Simulation summary

compound	space group	case	method	remark	result	experimental value
SnAu	Fm-3m, cubic	-	DFT-r2SCAN	-	modulus of rigidity (G) 11.7 GPa; Young modulus 33.4 GPa; Poisson's ratio (μ) 0.43; ρ 11.4 g cm⁻³; hydrostatic bulk modulus 82.1 GPa; universal anisotropy index A^U 94	SnAu (NiAs type, P63/mmc): density 11.6 g/cm³; SnAu (P63/mmc): Young's modulus 87 GPa (nanoindentation); SnAu (δ, P63/mmc): Poisson's ratio 0.3 (polycrystal, resonance)
Na2PbC2O6	R-3, rhombohedral	-	DFT-r2SCAN	-	effective mass of holes in the a–b plane 5.1 m0; mh* (∥ c) 7.5 m0	-
Ga2In5As2Sb5	R3m, rhombohedral	under 1 GPa	DFT-r2SCAN	-	relative volume change -1.932 %	-
Cu6GeNbS8	P63mc, hexagonal	absolute temperature 300 K	DFT-r2SCAN	metallic, and in good metals electrons carry most of the heat; the lattice part leaves out scattering by electrons, so may be too high	a-axis κph within one 100 nm crystallite 2.1 W/mK; b-axis lattice thermal conductivity of a single 100 nm grain 2.1 W/mK; grain-interior phonon thermal conductivity parallel to c at 100 nm grain size 1.9 W/mK	-